Computed values

## rock-salt SrO in Fm-3m, (110) surface, 9.0 Å film
HSE06@PBE results
surface ionization energy: 4.26 eV

## wurtzite CdTe in P63mc, (11-20) surface, 11.6 Å film
PBE results
surface ionization energy: 5.37 eV
experiment: CdTe (F-43m): surface ionisation energy = 5.9 eV (sum of gap and electron affinity)

## ullmannite-type PdSbS in P213, (001) surface, 12.5 Å film
r2SCAN+rVV10 results
surface ionization energy: 5.01 eV

## orthorhombic GeS in No. 62, nanosheet, 1L
PBEsol results
surface ionization energy: 4.99 eV
experiment: GeS (orthorhombic (GeS-type, Pnma)): surface ionisation energy = 5.7 eV (photoemission)

## α-quartz O$_2$Si in No. 154, (0001) surface plane, slab thickness = 9.1 Å
r²SCAN results
surface ionization energy: 8.70 eV
experiment: O2Si (amorphous): surface ionisation energy = 9.4 eV

## AlInO$_3$ in No. 161, (11-20) surface plane, slab thickness = 5.2 Å
vdW-DF-cx results
surface ionization energy: 6.48 eV

## zinc-blende HgSe in No. 216, (110) surface plane, slab thickness = 13.0 Å
LDA results
surface ionization energy: 5.50 eV
experiment: HgSe (F-43m): surface ionisation energy = 5.8 eV (photoelectric threshold)

## BiSbTe$_3$, nanosheet
PBE results
ionization energy: 5.10 eV

## GeSi$_4$Sn in No. 44, (100) surface plane, 8.1-Å-thick slab passivated with hydrogen
HSE06@PBE results
surface ionization energy: 4.82 eV

## ferroelectric LiNbO$_3$, (11-20) surface plane, slab thickness = 10.4 Å
HSE06@PBE results
surface ionization energy: 7.86 eV